β-thallium triborate
functional: r2SCAN
heat of formation: -2.34 eV atom⁻¹

epsilon-Ag3Sn(001) slab [Pmmn, #59], top layer AgSn, then 2 Ag
functional: r2SCAN
azimuthally averaged tensile surface stress: 1.1 N/m

FePdAl2 [P4/mmm, #123]
functional: r2SCAN
shear modulus G: 95 GPa
modulus of elasticity: 234 GPa

hexagonal tungsten bronze-type aluminum fluoride, Ho_Al defect, 8d site (0.25, 0.25, 0)
functional: r2SCAN with HSE06 band edges
number of unpaired electrons outside 4f shells in charge state +1: 1
number of unpaired electrons outside 4f shells in charge state 0: 0.00
number of unpaired electrons outside 4f shells in charge state -2: 0.00

Pt2CuAl4 [I4/mmm, #139]
functional: r2SCAN+rVV10
N(E) within ~0.2 eV of EF: 0.294 states/eV per atom

C16H15FN2O4 [P-1, #2]
functional: r2SCAN+rVV10
calculated band gap: 3.31 eV

CaZnSbF [P4/nmm]
functional: r2SCAN
atomic volume: 19.9 Å³/atom

Fm-3m Au(100)/C2/c Li3TaO4(001) interface, fit 2
functional: r2SCAN+rVV10
remark: this method failed a lab check: work of separation
interface separation energy: 0.808 J/m^2

CrMnRhSi [F-43m, #216]
functional: r2SCAN
CIELAB lightness L*: 74
a*: -2
CIE 1976 b* coordinate: -1
CIELAB chroma: 2

ZnSc2Se4 spinel
functional: HSE06
calculated band gap: 0.99 eV
measured: band gap 1.35 eV (powder, diffuse reflectance)

Y2MnCo [R3m]
functional: r2SCAN+rVV10
average partial charge on yttrium by Bader partitioning: 1.14 e
average partial charge on manganese by Bader partitioning: -0.71 e
average partial charge on cobalt by Bader partitioning: -1.58 e

BeHg4Te5 [I-4]
functional: HSE06
me*: 0.05 mₑ

C14H14MnN4O4 [Iba2, #45]
functional: r2SCAN + SOC
MAE per unit volume: 0.023 MJ/m³
magnetic anisotropy energy (MAE): 0.049 meV per magnetic atom

CH7CuN9 [C2/c, #15]
functional: r2SCAN+rVV10
compression modulus: 30 GPa

HfPd2Al5 [I4/mmm]
functional: r2SCAN
5d orbital population per Hf atom (occupied states): 3.6
DOS-weighted average of E − EF over occupied Hf 5d states: -2.56 eV
4d orbital population per Pd atom (occupied states): 9.3
DOS-weighted average of E − EF over occupied Pd 4d states: -4.33 eV
3p orbital population per Al atom (occupied states): 2.1
DOS-weighted average of E − EF over occupied Al 3p states: -4.11 eV

ordered W0.5Mo0.5Pd2 [P4/mmm, #123], shear strain of +4.5% between the [001] and [110] directions
functional: r2SCAN
N(E) within ~0.2 eV of EF: 0.716 states/eV per atom
strain energy per atom: 10.73 meV/atom
shear stress component: 5.072 GPa

KTlHg2F8 [P2/m, #10]
functional: r2SCAN
shortest Hg–F distance: 2.08 Å
shortest Tl–F distance: 2.12 Å
shortest K–F distance: 2.60 Å

InGa2N3 [Cmc21, #36]
functional: r2SCAN
average ħω_LO: 82 meV

MgPdAu [Cm]
functional: r2SCAN
bare Drude plasma energy: 6.22 eV
lowest unscreened intraband plasma energy over electric-field directions: 4.72 eV
plasmonic quality factor −ε1/ε2 at 633 nm: 0.52
opaque-surface solar absorptance α_sol: 33 %
luminous transmittance of a 10 nm thick film: 32 %
width of the energy range where the principal components of Re ε differ in sign: 0.00 eV

La3VO6 [Cmc21, #36]
functional: r2SCAN+U
average vanadium spin moment with its induced spin polarisation included: 2 μ_B

CuAl2Si2O7F2 [Pnma]
functional: r2SCAN
rms displacement u_rms of Cu along [100] at T = 298 K: 0.075 Å
rms displacement of Cu along the b axis at 298 K: 0.055 Å
298 K rms displacement ⟨u_c²⟩^(1/2) of copper atoms: 0.082 Å
rms displacement u_rms of Al along [100] at T = 298 K: 0.058 Å
rms displacement of Al along the b axis at 298 K: 0.058 Å
298 K rms displacement ⟨u_c²⟩^(1/2) of aluminum atoms: 0.061 Å

Zr6Ir7Al16 [Fm-3m, #225]
functional: r2SCAN
average partial charge on zirconium by Bader partitioning: 1.26 e
average partial charge on iridium by Bader partitioning: -4.89 e
average partial charge on aluminum by Bader partitioning: 1.67 e

GaTa4Te4S4 [F-43m, #216]
functional: r2SCAN+rVV10
net μ_spin (SOC): 0.67 μB per formula unit

RbAgZrBr6 [P-31c]
functional: r2SCAN+rVV10
band center ε_4p − E_VBM of occupied Br states: -2.19 eV

double perovskite tricalcium tungstate, migration of the calcium vacancy, ion charge: 2, path: the easiest
functional: r2SCAN on a learned potential's paths
activation energy for migration: 0.93 eV

Pbcm CaNb2O4(100)/Fm-3m SrS(100)
functional: r2SCAN+rVV10 with HSE06 band edges
valence band offset of CaNb2O4 with respect to SrS: 2.42 eV
conduction band offset of CaNb2O4 with respect to SrS: 1.10 eV

CsAg2CeF8 [I422, #97]
functional: r2SCAN
heat of formation: -2.70 eV atom⁻¹

ZrTiTe3 [P21/m, #11]
functional: r2SCAN+rVV10
compression modulus: 49 GPa

BaNiSi2 [Pmmn]
functional: r2SCAN
heat of formation: -0.57 eV atom⁻¹

Pm-3m NdHg(110)/Pnma BaCu2Se2(001) interface
functional: r2SCAN+rVV10
minimum interfacial distance: 2.56 Å
dipole-induced potential shift at the interface: -1.20 eV

Cs3RbMg2Pb2 [Pm]
functional: r2SCAN shifted to the HSE06 gap + SOC
calculated absorption onset relative to the band gap: 0.38 eV
direct absorption edge (α = 10 μm⁻¹): 1.17 eV
linear absorption coefficient (direct transitions, 589 nm): 53 per μm
ideal solar cell efficiency for a 0.5 μm thick absorber with direct absorption only: 1.1 %

Ba2LaTaO6 [C2/m, #12]
functional: LDA
heat of formation: -3.50 eV atom⁻¹